Computed values

Compound & Space group & lab value & Functional & Mean atomic volume [Å³ per atom] \\
\hline
Cl$_{2}$O$_{5}$Sb$_{4}$ & P2$_{1}$/c, no. 14 & volume = 19.51 Å³/atom (293 K, diffraction) & r2SCAN+rVV10 & 19 \\
Cl$_{2}$O$_{2}$TmY & P3m1, no. 156 & - & r2SCAN+D4 & 19 \\
CsF$_{6}$LaPb & P3, no. 143 & - & PBE0 & 17 \\
Cl$_{8}$Li$_{3}$MgTl$_{3}$ & R$\bar{3}$m, no. 166 & - & r2SCAN+rVV10 & 24 \\